DFT results

Q: What does r2SCAN give for WB3As5 (P63mc)?
A: The volume per atom is 15 Å³ per atom.

Q: What does r2SCAN+rVV10 give for In$_{4}$S$_{5}$ (#12)?
A: The volume per atom is 22 Å³ per atom.

Task: estimate the PBEsol result for Al2SiS (I-42d) (-2% uniaxial strain along [100]).
Answer: volume per atom 21 Å³ per atom

Task: estimate the HSE06 result for Pd$_{3}$MgCu$_{2}$ (#164).
Answer: volume per atom 14 Å³ per atom

Q: What does r2SCAN+rVV10 give for Ba$_{3}$Sn$_{2}$P$_{4}$ (#14)?
A: The volume per atom is 31 Å³ per atom.
Experimentally, it has a volume of 30.63 Å³/atom (diffraction).

Task: estimate the PBEsol result for CaAgBi (#186) (at 4 GPa).
Answer: volume per atom 24 Å³ per atom

Task: estimate the rev-vdW-DF2 result for ZrSn$_{3}$S$_{8}$ (#8).
Answer: volume per atom 23 Å³ per atom

Q: What does BEEF-vdW give for HgTe (#216) (-1.5% biaxial strain in the (001) plane)?
A: The volume per atom is 38 Å³ per atom.
Measurements on unstrained HgTe (F-43m) find a volume of 33.50 Å³/atom (diffraction).

Task: estimate the r2SCAN+U result for a random alloy of SrMo0.75Co0.25O3 (P4/mmm) (remark: The cell didn't keep the structure that is given, since the atoms of one kind of site moved 0.19 Å together, so its values are those of a distorted form; One of its two starts of the spins gave no result, and may have been far lower, so its energies are only upper limits).
Answer: volume per atom 13 Å³ per atom

Q: What does PBEsol give for NiRh$_{7}$Pd$_{2}$ (#5)?
A: The volume per atom is 13 Å³ per atom.

Q: What does r2SCAN give for FeSi-type RuSi (P213) (+1.5% uniaxial strain along [001])?
A: The volume per atom is 13 Å³ per atom.

Task: estimate the r2SCAN+rVV10 result for Sr$_{3}$YbI$_{8}$ (#8).
Answer: volume per atom 41 Å³ per atom

Q: What does r2SCAN+U give for V$_{2}$O$_{3}$F$_{3}$ (#1)?
A: The volume per atom is 12 Å³ per atom.

Task: estimate the PBEsol+SOC result for CaCuTeF (#129) (+1.5% biaxial strain in the (001) plane).
Answer: volume per atom 18 Å³ per atom

Task: estimate the r2SCAN+rVV10 result for Cs2LiPaSe4 (P2/m).
Answer: volume per atom 31 Å³ per atom

Task: estimate the r2SCAN result for NbVB$_{2}$ (#11) (P21/m order with 40% unlike pairs).
Answer: volume per atom 10 Å³ per atom

Q: What does r2SCAN give for YMg$_{9}$Cu$_{3}$ (#12)?
A: The volume per atom is 20 Å³ per atom.

Task: estimate the HSE06 result for BaPdGe$_{3}$ (#42).
Answer: volume per atom 22 Å³ per atom

Task: estimate the PBEsol result for Ba2Sb (I4/mmm).
Answer: volume per atom 41 Å³ per atom

Q: What does r2SCAN give for CoCN$_{2}$ (#194)?
A: The volume per atom is 9 Å³ per atom.

Task: estimate the HSE06 result for ZrTa$_{2}$Pd$_{3}$Zn$_{6}$ (#44).
Answer: volume per atom 16 Å³ per atom

Task: estimate the r2SCAN result for Ac2TiVS6 (P21/c).
Answer: volume per atom 22 Å³ per atom

Q: What does r2SCAN give for Ta$_{2}$AlB (#194)?
A: The volume per atom is 15 Å³ per atom.

Q: What does r2SCAN give for Li$_{3}$TlCl$_{6}$ (#146)?
A: The volume per atom is 21 Å³ per atom.

Q: What does PBEsol give for PbCd$_{4}$S$_{3}$Se$_{2}$ (#12)?
A: The volume per atom is 22 Å³ per atom.

Task: estimate the r2SCAN+U result for MgInUCl$_{6}$ (#163).
Answer: volume per atom 31 Å³ per atom

Task: estimate the r2SCAN result for a random alloy of Mo3SeTe3 (R-3).
Answer: volume per atom 25 Å³ per atom

Task: estimate the PBEsol result for Hf$_{3}$Ti$_{3}$Te$_{4}$Se$_{2}$ (#155) (2 + 2 superlattice).
Answer: volume per atom 20 Å³ per atom

Task: estimate the r2SCAN result for SrRuIrAs$_{2}$ (#119).
Answer: volume per atom 20 Å³ per atom

Q: What does r2SCAN give for Ca$_{2}$Rh$_{4}$GeAs$_{3}$ (#115)?
A: The volume per atom is 18 Å³ per atom.

Q: What does r2SCAN give for Na$_{4}$IrO$_{5}$ (#79)?
A: The volume per atom is 12 Å³ per atom.

Q: What does r2SCAN give for Ba$_{3}$Ag$_{4}$Ga$_{4}$ (#71)?
A: The volume per atom is 27 Å³ per atom.